First-principles data

strontium tetrafluoroberyllate [Cmcm, no. 63]; a hybrid's calculation of manganese's light (HSE06 ΔSCF on r²SCAN+U's structure, scaled to measurement); Mn²⁺ emission energy: 2.57 eV
calcium metastannate [Cmcm, no. 63]; a hybrid's calculation of manganese's light (HSE06 ΔSCF on r²SCAN+U's structure, scaled to measurement); Mn²⁺ emission energy: 1.963 eV
Li₂Cd₃Cl₈ [C2/m, no. 12]; a hybrid's calculation of manganese's light (HSE06 ΔSCF on r²SCAN+U's structure, scaled to measurement); Mn²⁺ emission energy: 1.978 eV